Simulation summary

In the lab, ZrRh3 (Pm-3m) shows a volume of 15.14 Å³/atom (diffraction). At the revTPSS level, L12 ZrRh<sub>3</sub> shows an average volume per atom of 15 Å3/atom. At the DFT (r2SCAN) level, TaNb2In [Cmmm] shows an average volume per atom of 19 Å3/atom.